First-principles data

| Compound | Space group | System | lab value | Method | Remark | Result |
|---|---|---|---|---|---|---|
| YAgW₂O₈ | P2/c, monoclinic | - | - | r²SCAN | - | isochoric specific heat at 298 K 0.328 J/(g K) |
| Ga₄Sb₃As | P-43m, cubic | missing gallium atom (VGa) | - | r2SCAN+rVV10 with HSE06 band edges | further charges may be stable | unpaired electrons (charge -1) 0.00; unpaired electrons (charge -2) 1 |
| Sr₂AgZn₃ | Cm, monoclinic | - | - | r²SCAN | - | elastic constant (C44) 15.0 GPa; elastic constant (C55) 17.1 GPa; elastic constant (C66) 15.1 GPa; elastic constant (C15) -1.5 GPa; elastic constant (C25) 6.3 GPa; elastic constant (C35) -1.5 GPa |
| Rh₂ZrGa | I4/mmm, tetragonal | - | - | r²SCAN | - | interband ε2 (0.5 eV) 23; interband ε2 (0.75 eV) 13; interband ε2 (1 eV) 13; interband ε2 (1.25 eV) 14; interband ε2 (1.5 eV) 15; interband ε2 (2 eV) 19 |
| Cs3Bi2Br6Cl3 | P-3m1 | - | - | r2SCAN+rVV10 shifted to the HSE06 gap | - | onset of direct absorption at 1 per μm 3.39 eV; theoretical onset above band gap 0.07 eV; onset of direct absorption at 10 per μm 3.77 eV; direct absorption at 589 nm 0.00 per μm; efficiency of an ideal solar cell 0.5 μm thick by direct absorption 1.7 % |
| BaAlInSe₂Te₂ | Ama2, orthorhombic | - | - | r²SCAN | - | density 4.767 g/cm³; mean distance to the nearest neighbour 2.666 Å; lattice constant a 11.97 Å; lattice constant b 11.85 Å; lattice constant c 6.801 Å; mean distance from Al to its 4 nearest neighbours 2.531 Å |
| NaCrSi₂O₆(11-1) surface | C2/c, monoclinic | NaO-terminated, with SiO beneath, from the bulk band edges | - | r2SCAN+U | - | surface electron affinity 3.42 eV |
| Ta₆Pd₇ | R-3m, rhombohedral | - | - | PBEsol | - | bulk modulus 230 GPa |
| Ta₅Ru₆Sb | Immm, orthorhombic | - | - | r²SCAN | - | field gradient Vzz (Sb) -4.92 ×10²¹ V/m²; field gradient's asymmetry (Sb) 0.43; quadrupole coupling size (Sb) 64.7 MHz; highest NQR line (Sb) 18.8 MHz |
| MnPt₆Al | P4/mmm, tetragonal | - | - | r²SCAN | - | net magnetic moment 0.58 μB per atom |
| MgTi₂O₅ | P2₁, monoclinic | - | - | r²SCAN | - | bulk over shear modulus 2.21; longitudinal sound speed 8.72 km/s; transverse sound speed 4.63 km/s; mean sound speed 5.18 km/s; Debye temperature 686 K; minimum lattice thermal conductivity 2.0 W/(m K) |
| PbZrO₃ (001)/BaCu₂O₂ (001) heterojunction | - | - | - | r2SCAN+rVV10 with HSE06 band edges | - | valence offset (film less substrate) -0.639 eV; conduction offset (film less substrate) 0.310 eV |
| TiRh₂Al₈ | Immm, orthorhombic | - | - | r²SCAN | - | interband ε2 (3 eV) 20; interband ε2 (5 eV) 14 |
| La₂Ni₃Zn₅ | P-4m2, tetragonal | neutral missing nickel atom (VNi) (5-fold site), 30-atom cell, from the pure elements | - | PET-OMat-S (machine-learned potential) | - | formation energy 0.79 eV |
| Ba₃Nb₂O₅S₂ | I4/mmm, tetragonal | - | - | r²SCAN | - | quadrupole coupling size (S) 7.73 MHz; highest NQR line (S) 3.87 MHz |
| 2H-VS₂ | - | - | - | HSE06 | - | theoretical band gap 0.71 eV |
| C2H8ONI | P-1 | - | volume 10.55 Å³/atom (150 K, diffraction) | r2SCAN+rVV10 | - | volume 10.2 Å³ per atom |
| HfSnS3 | Pnma | Sn on S's site, site 4c at 0.17 0.25 0.49, in the growth that favours it most | - | r2SCAN+rVV10 with HSE06 band edges | further charges may be stable | formation energy with Fermi level at valence band top (charge +4) -0.24 eV; formation energy with Fermi level at valence band top (charge +3) 0.30 eV; formation energy with Fermi level at valence band top (charge +2) 0.94 eV; formation energy with Fermi level at valence band top (charge +1) 1.78 eV; formation energy with Fermi level at valence band top (charge 0) 2.83 eV; formation energy with Fermi level at valence band top (charge -1) 3.86 eV |
| ScMg₂Zn₃ | P-3m1, trigonal | - | - | r²SCAN | - | unscreened plasma energy of free electrons 4.80 eV; least unscreened plasma energy over polarisations 4.27 eV; lowest plasmon 12.75 eV; plasmonic quality −ε1/ε2 at 633 nm 0.46; sunlight absorbed by an opaque piece 32 %; daylight through a 10 nm film 26 % |
| La₂PtCuGe₂ | P-6m2, hexagonal | - | - | PBEsol | - | lowest optical phonon at the zone centre (negative if imaginary) 34.41 cm⁻¹; resistivity from phonons at 300 K (in the basal plane) 75.98 μΩ cm; resistivity from phonons at 300 K (along c) 653.7 μΩ cm; electron-phonon coupling constant λ 0.984; electrons' mean free path at 300 K 2.733 nm |
| Im-3m Mo(110) on P-3m1 SrMg2Sb2(0001) | - | - | - | r2SCAN+rVV10 with HSE06 band edges | this method failed a lab check: a barrier's change between two metals on one substrate | electron barrier 0.112 eV; hole barrier 1.18 eV |
| CaCo₂(P₂O₇)₂ | P1, triclinic | - | - | r2SCAN+U | - | shear modulus 47.6 GPa; Young's modulus 120 GPa; Poisson ratio 0.26; density 3.38 g/cm³; hydrostatic bulk modulus 79.8 GPa; universal anisotropy index 0.71 |
| Ge₂S₃ | Pnma, orthorhombic | electrons | - | r2SCAN+SOC | The undoped crystal's own electrons and holes change the coefficient by 10 μV/K or more up to 10¹⁸ per cm³ at 600 K and up to 10¹⁹ at 900 K, and the second set's often at heavier doping and lower temperature too. Those values hang on the gap, and on giving electrons and holes the same relaxation time. r2SCAN usually makes a gap too narrow. HSE06 gives these bands a gap of 0.99 eV | Seebeck coefficient at 600 K (doping 1e+18 per cm³) -379 μV/K; Seebeck coefficient at 600 K (doping 1e+19 per cm³) -471 μV/K; Seebeck coefficient at 600 K (doping 1e+20 per cm³) -281 μV/K; Seebeck coefficient at 600 K (doping 1e+21 per cm³) -95 μV/K |
| AgCuZrTe₃ | C2/m, monoclinic | - | - | r2SCAN+rVV10 | - | theoretical least direct gap 0.48 eV; theoretical band gap with spin-orbit coupling 0.26 eV |
| Sr₃Ga₂ZrO₈ | P-3m1, trigonal | - | - | r²SCAN | - | hole mass (in the ab plane) 5.0 m_e; hole mass (along c) 18 m_e |
| SrAcCuO₄ | Cmcm, orthorhombic | - | - | r2SCAN shifted to the HSE06 gap | - | refractive index at long wavelengths 2.69; electronic permittivity 7.24; refractive index at 589 nm 3.88; birefringence at long wavelengths 0.326; birefringence at 589 nm 1.591; onset of direct absorption at 1 per μm 1.95 eV |
| ZrTiBi₄ | I422, tetragonal | - | - | r2SCAN+rVV10 | - | field gradient Vzz (Zr) -3.90 ×10²¹ V/m²; field gradient's asymmetry (Zr) 0.00; quadrupole coupling size (Zr) 16.6 MHz; highest NQR line (Zr) 4.98 MHz; field gradient Vzz (Ti) -3.04 ×10²¹ V/m²; field gradient's asymmetry (Ti) 0.00 |
| SrAu2SnS4 | I222 | - | - | r2SCAN+rVV10 | - | elastic constant (C44) 2.1 GPa; elastic constant (C55) 15.8 GPa; elastic constant (C66) 6.6 GPa |
| BaMg₃(CO₃)₄ | R32, rhombohedral | - | - | r²SCAN | - | shear modulus 41.6 GPa; Young's modulus 109 GPa; Poisson ratio 0.31; density 3.43 g/cm³; hydrostatic bulk modulus 92.9 GPa; universal anisotropy index 0.97 |
| MoZn₇ | Fm-3m, cubic | - | - | r2SCAN+SOC | The undoped crystal's own electrons and holes change the coefficient by 10 μV/K or more up to 10²¹ per cm³ at 300 K, up to 10²¹ at 600 K and up to 10²¹ at 900 K, and the second set's often at heavier doping and lower temperature too. Those values hang on the overlap, and on giving electrons and holes the same relaxation time. HSE06 gives these bands no gap | undoped Seebeck coefficient with scattering by density of states (300 K) 9 μV/K; undoped Seebeck coefficient with scattering by density of states (600 K) 16 μV/K; undoped Seebeck coefficient with scattering by density of states (900 K) 15 μV/K |
| Y₂SbTe | P4/mmm, tetragonal | - | - | r²SCAN | - | formation energy -1.52 eV per atom |
| BaMgSb₂ | I4/mmm, tetragonal | - | - | r2SCAN+rVV10 | - | bulk modulus 39 GPa |